First-principles data

formula & space group & case & measured & theory & remark & result \\
\hline
K$_{3}$FeV$_{2}$O$_{8}$ & #164 & - & - & r²SCAN+U & - & electron density of states mass 2.5 m_e; effective density of conduction states at 300 K 1e+20 per cm³; distance to the next conduction band of its spin 0.00 eV; distance to the conduction bottom of the other spin 1.61 eV; hole mass 2.8 m_e; hole density of states mass 5.3 m_e \\
TlV$_{3}$O$_{6}$(SeO$_{3}$)$_{2}$ & #173 & - & - & r²SCAN+rVV10 shifted to the HSE06 gap & - & refractive index at long wavelengths 2.21; electronic permittivity 4.87; refractive index at 589 nm 2.30; birefringence at long wavelengths 0.266; birefringence at 589 nm 0.297; Abbe number 18 \\
Fe(SeO$_{4}$)F & #2 & - & - & r²SCAN+U & - & highest phonon frequency 958 cm-1; highest longitudinal phonon frequency at gamma 955 cm-1; mean phonon frequency 387 cm-1; Debye temperature of the mean phonon frequency 742 K; widest phonon gap 280 cm-1; zero point energy 71.9 meV/atom \\
V$_{6}$Mo$_{5}$Fe & #71 & - & - & r2SCAN & - & nearest neighbours (V–Mo) 2.59 Å; nearest neighbours (V–Fe) 2.62 Å \\
Rb$_{2}$Tm$_{2}$ZrS$_{6}$ & #12 & - & - & r²SCAN+rVV10 & - & formation energy -2.10 eV per atom \\
Sb2Se2S & R-3m & (0001) surface, ending in Se over Sb & - & r²SCAN+rVV10 & - & outer atoms move out from slab middle (Se) 0.00 Å \\
Sc$_{5}$Si$_{2}$Te & #140 & - & - & r²SCAN+rVV10 & - & density 4.14 g/cm³; energy above competing phases 43 meV/atom; cohesive energy 5.01 eV/atom; states at Fermi level 0.73 per eV per atom \\
Hf3PdAl3Ge2 & P-62m & - & - & r2SCAN & - & absorption of a small sphere in water (400 to 700 nm) 12 μm²/μm³; absorption of a small sphere in water (700 to 1350 nm) 4.8 μm²/μm³ \\
Cd$_{3}$GeO$_{5}$ & #129 & - & - & r2SCAN & - & volume 13.6 Å³ per atom \\
BaCa$_{2}$RuO$_{5}$ & #71 & - & - & r2SCAN & - & largest spin moment within a sphere 1.08 μB \\
CaPd$_{5}$Si$_{2}$ & #71 & - & - & r2SCAN & - & resistivity at 300 K (a) 32 μΩ cm; resistivity at 300 K (b) 9.2 μΩ cm; resistivity at 300 K (c) 32 μΩ cm \\
LiSrC3O3N3 & C2/c & at 600 K & - & r2SCAN & - & lattice thermal conductivity (a) 1.5 W/(m K); lattice thermal conductivity (b) 1.3 W/(m K); lattice thermal conductivity (c) 0.92 W/(m K) \\
InAlN$_{2}$ & #122 & - & Al0.5In0.5N (alloy, wurtzite, P63mc): optical gap = 2.56 eV (film, sputtered on sapphire, degenerate n-type 10^20-10^21 cm-3, Burstein-Moss shifted) & HSE06 & - & theoretical band gap 2.54 eV \\
SrGeSe$_{2}$ & #26 & - & - & r²SCAN + spin-orbit coupling & The undoped crystal's own electrons and holes change the coefficient by 10 μV/K or more up to 10¹⁸ per cm³ at 900 K, and the second set's often at heavier doping and lower temperature too. Those values hang on the gap, and on giving electrons and holes the same relaxation time. r2SCAN usually makes a gap too narrow. HSE06 gives these bands a gap of 1.07 eV & undoped Seebeck coefficient (600 K) -216 μV/K; undoped Seebeck coefficient (900 K) -195 μV/K \\
LaY0.5Pd0.5O3 & Pnma & random alloy & - & r2SCAN & - & mixing energy 19.9 meV/atom; interaction parameter 0.398 eV per shared site; density 6.67 g/cm³; volume above Vegard's law 0.4 % \\
NZP-type KHf$_{2}$(PO$_{4}$)$_{3}$ & - & - & - & r2SCAN & without LO-TO splitting & highest zone-center phonon 1228 cm⁻¹ \\
RhRuF$_{6}$ & #149 & - & - & r2SCAN & - & electron mass (in the ab plane) 26 m_e \\
AgCuRhO4 & Imma & - & - & r²SCAN+U & - & states at the Fermi level per eV per atom of its element (Ag 4d) 0.39; states at the Fermi level per eV per atom of its element (Cu 3d) 0.12; states at the Fermi level per eV per atom of its element (Rh 4d) 1.12; states at the Fermi level per eV per atom of its element (O 2p) 0.34 \\
Pt3ZrTeSe7 & P3m1 & neutral Zr interstitial, 36-atom cell, from the pure elements & - & PET-MAD-S 1.6 (machine-learned potential) & doubtful: it includes the strain energy of another functional's geometry & formation energy -1.93 eV \\
a-HfAlO$_{x}$ (Hf:Al = 59:41) & - & - & - & r²SCAN+rVV10 & a learned potential made the glass & density 7.55 g/cm³ \\
RuPd3Pt4 & I4/mmm & - & - & r2SCAN & - & states at the Fermi level 1.34 per eV per atom \\
HfZrGe$_{2}$O$_{8}$ & #119 & at 600 K & - & r2SCAN & - & median free path (heat carriers) 18 nm; median speed (heat carriers) 3.4 km/s; median lifetime (heat carriers) 5.0 ps \\
Ba$_{6}$ZrO$_{8}$ & #225 & mobile electrons & - & r²SCAN + spin-orbit coupling & - & highest power factor over relaxation time (300 K) 11 ×10¹⁰ W/(m K² s); highest power factor over relaxation time (600 K) 37 ×10¹⁰ W/(m K² s); highest power factor over relaxation time (900 K) 66 ×10¹⁰ W/(m K² s) \\
KAgCd$_{2}$Cl$_{6}$ & #15 & - & - & r²SCAN+rVV10 & - & field gradient Vzz (Cd) 3.82 ×10²¹ V/m²; field gradient's asymmetry (Cd) 0.97 \\
ZnAu$_{3}$GaSe$_{4}$ & #6 & - & - & r²SCAN+rVV10 & - & volume 22.3 Å³ per atom \\
SnGeSe$_{2}$ & #6 & -1.5% uniaxial strain along [010] & - & rev-vdW-DF2 & - & electron effective mass 0.26 electron masses \\
BaMn(PO$_{4}$)ClF & #14 & - & - & r²SCAN+U shifted to the HSE06 gap & - & refractive index at 589 nm (perpendicular to the bc plane) 1.74; refractive index at 589 nm (along b) 1.89; refractive index at 589 nm (along c) 1.90 \\
Sr2PtCu3As4 & P-4m2 & - & - & r2SCAN & - & states at Fermi level with spin-orbit coupling 0.37 per eV per atom \\
Ca2Pt4AgGa3 & P-4m2 & - & - & r2SCAN & - & electrons per atom (filled shells, Ga 4p) 2.4; band centre from the Fermi level (filled shells, Ga 4p) -3.52 eV \\
Er$_{4}$Ni$_{3}$Si & #25 & - & - & r2SCAN & - & plasma energy in r2SCAN 3.05 eV; resistivity at 300 K of a square wire 8 nm wide in r2SCAN 50.2 μΩ cm; phonon-limited resistivity at 77 K by Ziman's formula 10.11 μΩ cm; Drude lifetime of the electrons at 300 K in r2SCAN 10.1 fs; rise of the phonon-limited resistivity with temperature at 300 K in r2SCAN 0.350 % per K; ratio of the highest to the lowest resistivity by direction in r2SCAN 4.01 \\
Cu$_{3}$Nb$_{2}$O$_{8}$ & #2 & - & ordered moment = 0.89 μB (triclinic, polar helicoidal magnetic phase, powder, for Cu, 1.6 K) & HSE06 & - & sizes of the largest moments within atomic spheres (Cu) 0.75 μB; sizes of the largest moments within atomic spheres (O) 0.13 μB \\
tetragonal K$_{3}$RbSe$_{2}$ & P$\bar{4}$m2, no. 115 & - & - & r2SCAN & - & lowest optical phonon at the zone centre (negative if imaginary) 64.71 cm⁻¹; mean lattice thermal conductivity at 300 K 1.656 W/(m K); lattice thermal conductivity across the c axis at 300 K 1.761 W/(m K); lattice thermal conductivity along the c axis at 300 K 1.446 W/(m K); mean lattice thermal conductivity at 300 K with a single isotope of each element 1.665 W/(m K) \\